Computed values

crystal & space group & system & theory & result & experiment \\
\hline
(21$\bar{1}$)-oriented Ti$_5$N$_2$ surface & C2/c, monoclinic & - & r²SCAN & surface energy 2.4 J/m² & - \\
AuGeAs$_2$ & C2/m, monoclinic & +3% biaxial strain in the (100) plane, other dimensions held & HSE & density of states within about 0.2 eV of the Fermi level 0.251 states/eV per atom; mean Fermi velocity 10.13 10⁵ m/s; energy relative to the unstrained cell 16.94 meV/atom; mean in-plane stress, positive in tension 4.187 GPa & - \\
BaCuScSe3 & Cmcm & - & r²SCAN & distance to the next valence band 0.05 eV & - \\
LiSnAs & R$\bar{3}$m, rhombohedral & - & DFT-LDA & lowest optical phonon at the zone centre (negative if imaginary) 62.18 cm⁻¹ & - \\
Ge$_2$ON$_2$ & Imm2, orthorhombic & - & r²SCAN & strongest infrared line 744 cm-1; strongest infrared line's intensity 1433 km/mol; total infrared intensity 4314 km/mol; highest polar longitudinal frequency 951 cm-1 & - \\
SiO$_2$ & R$\bar{3}$m, rhombohedral & - & r²SCAN & volume 15 Å³ per atom & SiO2 (P3221): volume 12.55 Å³/atom (diffraction) \\
Tl3Zn2PdF9 & P-3m1 & - & r2SCAN shifted to the HSE06 gap & refractive index at 589 nm (across c) 1.87; refractive index at 589 nm (along c) 1.86 & - \\
NiRhCu$_4$ & P4/mmm, tetragonal & - & r2SCAN + spin-orbit coupling & magnetic anisotropy constant 2.44 MJ/m³; magnetic anisotropy energy 1.1 meV per magnetic atom & - \\